Computed values

formula  symmetry  expt.  functional  result
sodium cobalt oxide Na7Co2O6  C2/c, no. 15  -  AM05  spin magnetic moment of Co 2.33 μB; spin magnetic moment of O 0.27 μB
Heusler Co2TiAl  Fm-3m, no. 225  ordered moment = 0.35 μB (for Co)  vdW-DF-cx  spin magnetic moment of Co 0.58 μB